{"formula": "As4Sr", "sg": "P41212", "xc": "r²SCAN+rVV10", "volume [Å³/atom]": 29.5}
{"formula": "orthorhombic rhodium hexafluoride", "xc": "r²SCAN+rVV10", "volume [Å³/atom]": 12.8}
{"formula": "La2PtZn5", "sg": "Cmcm", "xc": "r²SCAN", "volume [Å³/atom]": 20.2}
{"formula": "GePd5Ti", "sg": "P4/mmm", "xc": "r²SCAN", "volume [Å³/atom]": 15.4}
{"formula": "RbYbSe2", "sg": "R-3m", "case": "+1% biaxial strain in the (0001) plane", "xc": "GGA-PBEsol", "remark": "doubtful: two programs disagree under PBEsol", "volume [Å³/atom]": 30.0}
{"formula": "BaO6Sr5", "sg": "P-62m", "xc": "DFT-LDA", "volume [Å³/atom]": 16.6}
{"formula": "MoRhCu4", "sg": "F-43m", "xc": "SevenNet-l3i5 (machine-learned potential)", "volume [Å³/atom]": 12.5}
{"formula": "BaSrZnAg", "sg": "F-43m", "xc": "HISS", "volume [Å³/atom]": 33.4}
{"formula": "CsNpO2(CO3)", "sg": "P63/mmc", "xc": "r²SCAN", "volume [Å³/atom]": 17.3}
{"formula": "Pt5SbSc", "sg": "P4/mmm", "case": "+2.4% strain applied along the [100] axis", "xc": "HISS+SOC", "volume [Å³/atom]": 17.1}
{"formula": "BiK2PYb2", "sg": "P4mm", "xc": "r²SCAN+rVV10", "volume [Å³/atom]": 34.5}
{"formula": "AuMnZn2", "sg": "I-4m2", "xc": "r²SCAN", "volume [Å³/atom]": 15.1}
{"formula": "Bi4Cu3Sc3", "sg": "I-43d", "xc": "r²SCAN", "volume [Å³/atom]": 21.6}
{"formula": "bcc beryllium", "xc": "r²SCAN", "volume [Å³/atom]": 7.8, "expt.": "Be (P63/mmc): volume = 8.11 Å³/atom (diffraction)"}
{"formula": "Co2NiSi3Ti3", "sg": "Cm", "case": "+1.5% equibiaxial strain in (001)", "xc": "SevenNet-0 (machine-learned potential)", "volume [Å³/atom]": 14.8}
{"formula": "LaN4Sm3", "sg": "Pm-3m", "case": "-2.4% strain applied along the [110] axis", "xc": "GGA-PBEsol", "volume [Å³/atom]": 15.9}
{"formula": "Gd8O8Pb3", "sg": "C2/m", "xc": "r²SCAN", "volume [Å³/atom]": 20.0}
{"formula": "TlAgCdCl6", "sg": "P-31c", "xc": "r²SCAN+rVV10", "volume [Å³/atom]": 24.9}
{"formula": "BaO6Sc2Sr2", "sg": "I4/mmm", "xc": "MACE-MPA-0+D3(BJ) (machine-learned potential)", "volume [Å³/atom]": 15.9}
{"formula": "manganese telluride", "sg": "I-4m2", "xc": "GGA-PBEsol", "volume [Å³/atom]": 28.7, "expt.": "MnTe (P63/mmc): volume = 26.62 Å³/atom (diffraction)"}
{"formula": "C3TaZr2", "sg": "P-3m1", "xc": "GGA-PBEsol", "volume [Å³/atom]": 12.1}
{"formula": "As3Mo2", "sg": "C2/m", "case": "without spin polarization", "xc": "r²SCAN+rVV10", "volume [Å³/atom]": 18.5}
{"formula": "InGa3SbAs3", "sg": "Amm2", "case": "at 2 GPa", "xc": "SevenNet-l3i5 (machine-learned potential)", "volume [Å³/atom]": 25.7}
{"formula": "bismuth tungstate", "sg": "C2/m", "case": "-2% equibiaxial strain in (100)", "xc": "GGA-PBEsol", "volume [Å³/atom]": 13.5, "expt.": "unstrained Bi2WO6 (C2/m): volume = 14.40 Å³/atom (diffraction)"}